First-principles data

K2AuPO4 [P21/m] / DFT-r2SCAN / rms displacement along one axis at 0 K (K): 0.063 Å / rms displacement along one axis at 0 K (Au): 0.038 Å / rms displacement along one axis at 0 K (P): 0.046 Å / rms displacement along one axis at 0 K (O): 0.066 Å
SrCaPdPt [Amm2, #38] / DFT-r2SCAN / unscreened plasma energy of free electrons: 1.63 eV / least unscreened plasma energy over polarisations: 1.16 eV / lowest plasmon: 6.57 eV / sunlight absorbed by an opaque piece: 50 % / daylight through a 10 nm film: 33 % / width of hyperbolic range: 0.00 eV
Y3CuAl5 [P-62m] / DFT-r2SCAN / colour CIELAB (L*): 79 / colour CIELAB (a*): 1 / colour CIELAB (b*): 3 / colour CIELAB (C*): 3
Zr5TiN6 [C2/m] / DFT-r2SCAN / logarithmic mean energy of the phonons that couple in r2SCAN: 27.5 meV / London penetration depth without defects: 35 nm / coherence length without defects in r2SCAN: 42 nm / spread of the superconducting gap over the Fermi surface in r2SCAN: 37 % / product of λ and the phonons' mean square energy in r2SCAN: 1160 meV²
Cu6AlSi [P4/mmm] / DFT-r2SCAN / field gradient Vzz (Al): 0.24 ×10²¹ V/m² / field gradient's asymmetry (Al): 0.00 / quadrupole coupling size (Al): 0.835 MHz / highest NQR line (Al): 0.250 MHz / field gradient Vzz (Si): -0.04 ×10²¹ V/m²
Pd$_7$Te$_4$ [P2$_1$2$_1$2, #18] / DFT-HSE06 / calculated band gap: 0.00 eV
NiAl$_5$ [I4/mcm, #140], Si incorporated on the Al sublattice (Si$_{Al}$) (10-fold site), 1 out of 40 / optB86b-vdW / density of states within about 0.4 eV of the Fermi level: 0.291 states/eV per atom
MgSi2 [R-3m] / DFT-r2SCAN / bulk modulus: 70 GPa
Tl$_4$Mn$_3$Cl$_{10}$ [I4/mmm, #139] / r2SCAN+U+rVV10 / mean electron mass: 0.64 electron masses
MgB$_2$ on top of AlGaN$_2$(0001) / r2SCAN with HSE06 band edges (remark: this method failed its lab check) / electron barrier: 1.37 eV / hole barrier: 2.82 eV
CaIrIn2Ga2 [Pmma], (100) surface, ending in half a plane of In over CaIrGa / DFT-r2SCAN / work function: 3.83 eV
KVOF4 [P21/c] / DFT-r2SCAN / rms displacement at 298 K (O, a): 0.214 Å / rms displacement at 298 K (O, b): 0.169 Å / rms displacement at 298 K (O, c): 0.140 Å / rms displacement at 298 K (F, a): 0.175 Å / rms displacement at 298 K (F, b): 0.163 Å / rms displacement at 298 K (F, c): 0.161 Å
zircon-type YVO$_4$ / Boltzmann equation in r2SCAN / share of the lattice thermal conductivity that is tunnelling between modes at 300 K by the Boltzmann equation in r2SCAN: 5.04 % / ratio of the best direction's lattice thermal conductivity to the worst's at 300 K by the Boltzmann equation in r2SCAN: 1.41 / lattice thermal conductivity in its worst direction at 300 K by the Boltzmann equation in r2SCAN: 8.04 W/(m K) / mean width of the phonons, as a share of their frequency, at 300 K by the Boltzmann equation in r2SCAN: 1.89 % / mean lattice thermal conductivity in r2SCAN at 300 K: 9.13 W/(m K) [experimental value: thermal conductivity 9.5 W/(m K) (single crystal, along c, undoped, approximate literature average)]
Cs$_3$KSnO$_4$ [Cc, #9] / Boltzmann equation in r2SCAN / mean width of the phonons, as a share of their frequency, at 300 K by the Boltzmann equation in r2SCAN: 8.20 %
Ba3PuO6 [P21/c] / r2SCAN shifted to the HSE06 gap / refractive index at 589 nm (at 52° from a): 2.02 / refractive index at 589 nm (at 17° from c): 2.04 / refractive index at 589 nm (along b): 2.05
CaB$_2$C$_2$ [I4/mcm, #140] / r2SCAN shifted to the HSE06 gap / refractive index at 589 nm (across c): 7.13 / refractive index at 589 nm (along c): 4.77
SrRuPdGe$_2$ [I-4m2, #119] / DFT-r2SCAN / plasma frequency: 3.88 eV / rms Fermi velocity: 6.19 ×10⁵ m/s / resistivity times mean free path: 20.8 ×10⁻¹⁶ Ω m² / lowest plasma frequency: 3.52 eV / highest plasma frequency: 4.50 eV / resistivity times mean free path along best axis: 17.4 ×10⁻¹⁶ Ω m²
Li$_2$SrPbCl$_6$ [R3, #146] / r2SCAN+rVV10 / energy of formation: -2.12 eV per atom
YScRu [P-62m, #189] / DFT-r2SCAN / electrons per atom (filled shells, Y 4d): 2.0 / band centre from the Fermi level (filled shells, Y 4d): -2.03 eV / electrons per atom (filled shells, Sc 3d): 1.7 / band centre from the Fermi level (filled shells, Sc 3d): -1.89 eV / electrons per atom (filled shells, Ru 4d): 7.6 / band centre from the Fermi level (filled shells, Ru 4d): -1.97 eV
Na2Cr(AsO4)(CO3) [P21/m] / r2SCAN+U shifted to the HSE06 gap / refractive index at long wavelengths: 1.65 / electronic permittivity: 2.73 / refractive index at 589 nm: 1.67 / birefringence at long wavelengths: 0.105 / birefringence at 589 nm: 0.112 / Abbe number: 43
a-Si$_{0.41}$Mg$_{0.31}$Al$_{0.28}$O$_{1.55}$ / r2SCAN+rVV10 (remark: a learned potential made the glass; this method failed its lab check; its conductivities tend to be low) / Allen-Feldman thermal conductivity (100 K): 0.511 W/(m K) / Allen-Feldman thermal conductivity (150 K): 0.754 W/(m K) / Allen-Feldman thermal conductivity (200 K): 0.924 W/(m K) / Allen-Feldman thermal conductivity (250 K): 1.04 W/(m K) / Allen-Feldman thermal conductivity (400 K): 1.24 W/(m K) / Allen-Feldman thermal conductivity (500 K): 1.30 W/(m K)
CrRh$_3$ [P-6m2, #187], (0001) face / DFT-r2SCAN / surface energy: 1.89 J/m²
orthorhombic AgCNS [Pnnm, #58] / DFT-PBEsol (remark: without LO-TO splitting) / top optical phonon: 2144 cm⁻¹ [experimental value: AgCNS (C2/c): highest zone-centre phonon 2150 cm⁻¹ (powder, Raman)]
Sr$_2$Ru$_7$O$_{18}$ [P-1, #2] / DFT-r2SCAN / mean Bader basin volume (Sr): 17.0 Å³ / mean Bader basin volume (Ru): 10.2 Å³ / mean Bader basin volume (O): 11.7 Å³